Computed values

compound; symmetry; case; method; average volume per atom [Å³ per atom]; experiment
CoMoN₂; R3m, no. 160; -; r2SCAN meta-GGA; 10.2; -
GaSeBr; Pnnm; -; HSE06+D3; 26.7; -
VTaNb₂C₄; I4̄m2, no. 119; -; r2SCAN meta-GGA; 10.7; -
Ba2SeF2; P-3m1; -; r²SCAN+rVV10; 25.9; -
niobium; Im3̄m, no. 229; at 2 GPa; EAM (force field); 17.9; Nb (Im-3m) at ambient pressure: volume 18.07 Å³/atom (diffraction)
O3-sodium titanium disulfide; -; -; r2SCAN meta-GGA; 18.4; volume 17.87 Å³/atom (diffraction)
cubic zinc selenide; -; -; SevenNet-0 (machine-learned potential); 23.6; volume 22.76 Å³/atom (diffraction)
Ca₃BiO₃Br₃; R3m, no. 160; -; HSEsol; 20.8; -
L12 ZrIr₃; -; -; DFT (PBEsol); 15.2; volume 15.29 Å³/atom (diffraction)
TiPtSi; Pnma; -; PET-OMAD-S (machine-learned potential); 14.5; -
LiNb₂Pd₂; I4/mmm, no. 139; -; r2SCAN meta-GGA; 15.3; -
CsCl-type LaCd; Pm-3m; at 1 GPa; PET-OMAD-S (machine-learned potential); 28.4; LaCd (Pm-3m) at ambient pressure: volume 29.66 Å³/atom (diffraction)